Computed values

formula & symmetry & case & method & cell volume per atom [Å3/atom] & measured \\
\hline
GaY3O6 & #36 & at 5 GPa & PET-OMAD-S (machine-learned potential) & 12.6 & - \\
SnLu4C2P & #187 & - & BEEF-vdW & 19.7 & - \\
ZnSnSb2 & I-42d & - & MACE-MPA-0 (machine-learned potential) & 32.2 & - \\
GaMn4C2As & #187 & - & DFT-r2SCAN & 11.4 & - \\
ZnCN2 (zinc cyanamide) & #122 & -1.5% axial strain in the [110] direction & PET-OMAD-S+D3(BJ) (machine-learned potential) & 12.5 & unstrained ZnCN2 (I-42d): volume = 13.16 Å³/atom (293 K, diffraction) \\
Ta4InSe8 & #216 & - & DFT-r2SCAN & 22.8 & - \\
Hf4Y3LaO14 & #166 & biaxially strained by -1% in the (0001) plane & DFT-HSE06 & 13.0 & - \\
C15H9Cl2NO3 & #2 & - & r²SCAN+rVV10 & 10.6 & - \\
InNbO4 (indium niobate) & #13 & - & DFT-PBEsol & 12.1 & volume = 11.96 Å³/atom (diffraction) \\
Bi8TeSe3S2 & #6 & - & rev-vdW-DF2 & 30.6 & - \\
Cr2Zr2Ge2C & #12 & - & DFT-r2SCAN & 15.2 & - \\
C9H15NO7 & Cc & - & r²SCAN+rVV10 & 8.2 & - \\